1. BaV2O6·H2O (space group P212121), on the r2SCAN structure: DD-r2SCANH with spin-orbit coupling calculated minimum direct band gap 6.25 eV
2. As1 Co3 P2 Sc6 (space group C2, #5), pressure: 2.5 GPa: PET-MAD-S 1.6 (machine-learned potential) mean atomic volume 16.4 Å3/atom
3. ZnBe4S5 (space group I-4), temperature: 300: Boltzmann equation in PET-MAD, on a structure that the potential relaxed and DFT didn't orientationally averaged κph at T = 300 K from the BTE with MLIP force constants 29.43 W/mK, largest principal value of the lattice thermal conductivity tensor at 300 K (machine learning interatomic potential, phonon BTE) 30.03 W/mK, lowest directional lattice thermal conductivity at 300 K from the Boltzmann transport equation with a machine-learning interatomic potential 28.24 W/mK, anisotropy factor κ_lat(max)/κ_lat(min) at T = 300 K from the BTE with MLIP force constants 1.06, κL,avg (300 K, isotopically pure, BTE, MLIP) 30.76 W/mK, mean relative phonon linewidth at 300 K (BTE, machine-learning potential) 0.47 %
4. Ti5In2 intermetallic (space group C2/m, #12), Cd atom occupying an In lattice site, 1/8 substitution: GAM near-Fermi-level density of states (DOS, window half-width ≈ 0.4 eV) 1.190 states/eV per atom
5. La11V4O26 (space group P-1): r²SCAN D_calc 5.43 g cm⁻³, decomposition energy (negative if stable) -6 meV per atom, cohesive energy 6.77 eV per atom, DOS at the Fermi level 0.22 per eV per atom
6. S2 Te2 Ti1 W1 (space group P3m1, #156): optB88-vdW mean atomic volume 22.8 Å3/atom
7. Cu2CdGeTe3Se (space group Cm): r2SCAN+rVV10 G 23 GPa, Young's modulus (Y) 61 GPa
8. vanadium tungsten molybdenum silicide VW2MoSi8 (space group Cmmm, #65): PET-OMat-S (machine-learned potential) lowest q = 0 optical phonon frequency ν_opt (minus sign if imaginary) 138.9 cm⁻¹
9. barium iron molybdenum oxide Ba3FeMo2O9 (space group P4/mmm, #123): r²SCAN mean atomic volume 13.2 Å3/atom
10. HfZr6Ti2 intermetallic (space group P6/mmm, #191): r²SCAN stiffness matrix element C11 187 GPa, stiffness matrix element C12 70.6 GPa, stiffness matrix element C13 43.3 GPa, stiffness matrix element C33 233 GPa, stiffness matrix element C44 41.1 GPa
11. tin cadmium telluride Sn4CdTe5 (space group I4, #79): PET-OMAD-S (machine-learned potential) VRH shear modulus G 20.24 GPa, Young's modulus E in the Hill approximation 52.41 GPa, c11 92.47 GPa, c12 28.44 GPa, c13 7.87 GPa, c33 109.2 GPa
12. Bi2 Nb4 Si1 (space group I4/mcm, #140): r²SCAN mean atomic volume 20.0 Å3/atom
13. α-quartz SiO2 (space group P3221, #154), Na at an interstitial site adjacent to an Al atom occupying a Si lattice site: r²SCAN (remark: the host may rearrange around Al_Si–Na_i(-2); some electrons of Al_Si–Na_i(-2) may be the host's own) metastable (1-/2-) CTL above the VBM 5.77 eV
14. bismuth magnesium titanium oxide Bi2MgTiO6 (space group P21/c, #14): derived from HSE06, and from the study of self-trapping (r2SCAN+rVV10, with the carrier's self-interaction removed), with any spin-orbit correction calculated separation of the self-trapped hole level from the CBM (any SOC correction included in the gap) 2.03 eV
15. lanthanum indium chloride LaIn3Cl6 (space group P21/c, #14): r2SCAN+rVV10 E_hull 81 meV per atom, cohesive energy 3.68 eV per atom, D_calc 3.68 g cm⁻³
16. La5Co2Sn intermetallic (space group Fmmm, #69), Mn atom occupying a Co lattice site, 1/8 substitution: PBEsol lattice constant a 11.19 Å, lattice constant b 11.04 Å, unit cell dimension c 13.72 Å, average distance from the dopant site to its 9 nearest neighbors 2.965 Å, volume change per atom 0.972 %
17. lutetium bismuth oxide LuBiO3 (space group Pnma, #62), at a temperature of 600 K: r²SCAN heat-carrier mean free path (median) 13 nm, thermal-conductivity-weighted median phonon group velocity 2.0 km/s, τ_median of heat-conducting phonons 6.4 ps
18. monoclinic NaSbS2 (space group C2/c, #15), Mg atom occupying a Na lattice site, under the most favorable growth conditions for the defect: r2SCAN with HSE06 band edges (remark: further charges may be stable) defect formation energy E^f for a mid-gap Fermi level 0.54 eV
19. Li2In intermetallic (space group Cmcm, #63): r²SCAN ρ (I ∥ a) at 300 K 16 μΩ cm, ρb(300 K) 22 μΩ cm, resistivity parallel to c at 300 K 11 μΩ cm
20. (100) F5 O7 Rb1 W3 surface (space group C2/m, #12): r2SCAN+rVV10 surface semilocal ionization energy 8.99 eV, surface χ (semilocal DFT) 6.52 eV
21. Br1 Cl1 Sn1 (space group Pnma, #62): r2SCAN and r2SCAN+rVV10 εs 40.0
22. magnesium vanadium oxide MgV2O4 (space group Cm, #8): HSE06 magnitude of the largest V magnetic moment within atomic spheres 1.51 μB [measured: MgV2O4 (tetragonally distorted spinel, I-4m2): ordered moment 0.47 μB (for V, neutron diffraction)]
23. B1 La6 N3 O6 (space group Cmcm, #63): r2SCAN+SOC (remark: The undoped crystal's own electrons and holes change the coefficient by 10 μV/K or more up to 10¹⁸ per cm³ at 900 K, and the second set's often at heavier doping and lower temperature too. Those values hang on the gap, and on giving electrons and holes the same relaxation time. r2SCAN usually makes a gap too narrow. HSE06 gives these bands a gap of 2.02 eV) Seebeck coefficient along a at zero doping and T = 900 K -325 μV K⁻¹, Sb (undoped, 900 K) -780 μV K⁻¹, Seebeck coefficient along c at zero doping and T = 900 K -848 μV K⁻¹
24. Na2Ag3OsO6 (space group C2/m): HSE06 magnitude of the largest Os magnetic moment within atomic spheres 0.42 μB